Calculated properties

compound; system; experiment; functional; result
LiF (lithium fluoride); at 20 GPa; LiF (Fm-3m) at ambient pressure: linear thermal expansion coefficient 37 10⁻⁶/K (273 to 373 K), Grüneisen parameter 1.6 (low-temperature limit), heat capacity 41.6 J/(mol K) (298.15 K, evaluated compilation), standard entropy 35.86 J/(mol K) (298 K); PET-OMAD-S (machine-learned potential); "average linear thermal expansion coefficient at 300 K 16.68 ppm/K; thermodynamic Grüneisen parameter γth at 300 K 1.693; CP(T = 300 K) 36.02 J/(mol K); S_298.15 24.86 J/(mol K)"
ThCr2Si2-type SmCo₂Si₂; -; -; PBEsol, harmonic, at constant volume; constant-volume heat capacity at 298 K (PBEsol, harmonic approximation) 108.5 J/(mol K)